Simulation summary

[r2SCAN+D3(BJ)-ATM] L12 Pd3Ag: N(E) within ~0.2 eV of EF = 0.979 states/eV per atom, unscreened plasma energy averaged over polarisation directions = 6.686 eV, direction-averaged ρλ = 6.739 10⁻¹⁶ Ω m²
[r2SCAN+D3(BJ)] AlSbSe4 (P2/m): N(E) within ~0.2 eV of EF = 0.426 states/eV per atom
[PBEsol] tetragonal Mg2YCu2 (I4/mmm): N(E) within ~0.2 eV of EF = 0.600 states/eV per atom
[optB88-vdW+SOC] Mg3Co4Ga (P4/mmm), on the lattice of Mg3Rh4Ga: N(E) within ~0.2 eV of EF = 1.320 states/eV per atom, maximum local spin moment = 0.782 μB, largest magnitude of the atomic orbital moment μL = 0.091 μB
[PBEsol] B20-type MnGe, +1% biaxial strain in the (111) plane: N(E) within ~0.2 eV of EF = 0.638 states/eV per atom, spin polarization near the Fermi level = 6.69 %, maximum local spin moment = 2.039 μB, E_strain = 1.910 meV/atom, average in-plane stress (σxx + σyy)/2 (tensile > 0) = 2.627 GPa; vs experiment: unstrained MnGe (B20 cubic, P213): ordered moment 1.83 μB (for Mn, 10 K, neutron powder diffraction)
[LDA] tetragonal BaCaZn (I4mm): N(E) within ~0.2 eV of EF = 0.811 states/eV per atom, average band velocity magnitude at EF = 4.355 10⁵ m/s, polycrystalline shear modulus in the Voigt-Reuss-Hill approximation = 15.65 GPa, isotropic Young's modulus in the Voigt–Reuss–Hill (VRH) scheme = 39.53 GPa, C11 = 47.83 GPa, C12 = 18.05 GPa
[PBEsol] Rh3PtAl4 (Pmmm), at 6 GPa: N(E) within ~0.2 eV of EF = 0.262 states/eV per atom
[PBEsol] trigonal CaMn2Sb2 (P-3m1), on the lattice of CaMn2Bi2: N(E) within ~0.2 eV of EF = 1.183 states/eV per atom, spin polarization near the Fermi level = -47.76 %, maximum local spin moment = 3.873 μB, magnetocrystalline anisotropy energy (MAE, easy axis positive) = -0.141 meV/atom, magnetocrystalline anisotropy energy per unit volume (positive values favor an easy axis) = -0.851 MJ/m³, M_orb for the most magnetic atomic species = 0.035 μB; vs experiment: unstrained CaMn2Sb2 (P-3m1): ordered moment 3.4 μB (for Mn, neutron diffraction)